Within r²SCAN, Ti3MoAl2 (Cmmm) (+1.5% biaxial strain in the (100) plane) is found to have a volume of 16 Å³ per atom. Within HSE06+D3(BJ), Al1 Bi1 Se1 (#11) is found to have a volume of 27 Å³ per atom. Within r²SCAN, Ir1 La4 Sn2 (#12) is found to have a volume of 31 Å³ per atom. Pb3 S1 Te4 Zn2 (#160) (pressurized to 1.5 GPa) was studied in GGA-PBEsol, where its volume equals 27 Å³ per atom. Experimentally, TaSe2 (P63/mmc) has a volume of 21.58 Å³/atom (diffraction). Within r²SCAN+rVV10, 1T-TaSe2 is found to have a volume of 22 Å³ per atom. Sr2OTe (Cmcm) was studied in r²SCAN+rVV10, where its volume equals 28 Å³ per atom. Within PET-MAD-S 1.6 (machine-learned potential), Ba1 Hf1 S4 Sr1 (#65) ((001) biaxial strain, ε = +0.5%) is found to have a volume of 27 Å³ per atom. C1 Eu1 Ni3 Sm4 (#11) was studied in r²SCAN, where its volume equals 22 Å³ per atom.